Computed values

orthorhombic Ba$_2$OSe in Pnma; r2SCAN+rVV10; electron mass (along b): 0.38 m_e; electron mass (along c): 0.49 m_e; electron mass (along a): 0.63 m_e
BaSrPbBr6 in P-31c; r2SCAN+rVV10; field gradient Vzz (Ba): 2.60 ×10²¹ V/m²; field gradient's asymmetry (Ba): 0.00; quadrupole coupling size (Ba): 14.8 MHz; highest NQR line (Ba): 7.42 MHz; field gradient Vzz (Sr): 0.80 ×10²¹ V/m²; field gradient's asymmetry (Sr): 0.00
perovskite-type BRh$_3$Tm; r²SCAN (remark: metallic, and in good metals electrons carry most of the heat); bulk over shear modulus: 2.06; longitudinal sound speed: 5.40 km/s; transverse sound speed: 2.93 km/s; mean sound speed: 3.27 km/s; Debye temperature: 402 K; minimum lattice thermal conductivity: 1.1 W/(m K)
rhombohedral PS$_3$Zn in R$\bar{3}$; rVV10; formation energy: -0.5 eV per atom
hexagonal CoGe in P6/mmm; r²SCAN; unscreened plasma energy of free electrons: 5.05 eV; least unscreened plasma energy over polarisations: 2.33 eV; lowest plasmon: 18.88 eV; plasmonic quality −ε1/ε2 at 633 nm: 0.14; sunlight absorbed by an opaque piece: 44 %; daylight through a 10 nm film: 38 %
zinc-blende GaSb in F-43m; rev-vdW-DF2; formation energy: -0.1 eV per atom [experiment: formation enthalpy -41.9 kJ/mol, or -0.217 eV per atom]
NaGaSi3O8 in P-1; r²SCAN; formation energy: -2.8 eV per atom
triclinic C$_4$H$_8$BF$_4$N$_5$ in P$\bar{1}$; r2SCAN+rVV10; electron mass (at 8° from b): 5.9 m_e; electron mass (at 8° from the normal to the ab plane): 22 m_e
orthorhombic Ge$_3$Nb in P222$_1$; r²SCAN; formation energy: -0.1 eV per atom
tetragonal OV in I$\bar{4}$m2; r²SCAN (remark: doubtful); density of states within about 0.4 eV of the Fermi level: 0.427 states/eV per atom
monoclinic Al$_3$AsInSb$_3$ in Cm, at a pressure of 2 GPa; r²SCAN; volume: 28 Å³ per atom
rhombohedral CrLa$_2$Mn$_6$O$_{24}$Rh$_7$ in R$\bar{3}$; HSE (remark: the magnetic order is undecided); largest atomic moment: 3.32 μB; magnetisation: 0.08 T; lead of parallel spins over the best other order: -9 meV per magnetic atom
orthorhombic BaCuLaTe$_3$ in Pnma; r2SCAN+rVV10; rms displacement at 298 K (Ba, a): 0.139 Å; rms displacement at 298 K (Ba, b): 0.098 Å; rms displacement at 298 K (Ba, c): 0.120 Å; rms displacement at 298 K (La, a): 0.100 Å; rms displacement at 298 K (La, b): 0.094 Å; rms displacement at 298 K (La, c): 0.116 Å
hexagonal GdH$_3$ in P6$_3$/mmc, ε$_{biax}$ = +1% in the (0001) plane; GGA-PBEsol; net magnetic moment: 1.7 μB per atom
Zr2FeHg in P4/mmm; GGA-PBEsol; elastic constant C12: 80.87 GPa; elastic constant C13: 114.1 GPa; elastic constant C33: 169.9 GPa; elastic constant C44: 14.20 GPa; largest spin moment on one atom: 0.976 μB; Poisson's ratio (Hill average): 0.413
orthorhombic NaO$_{32}$ScTi$_{15}$ in Pmm2, (010) face; r²SCAN (remark: perhaps lowered by a distortion); surface energy: 0.4 J/m²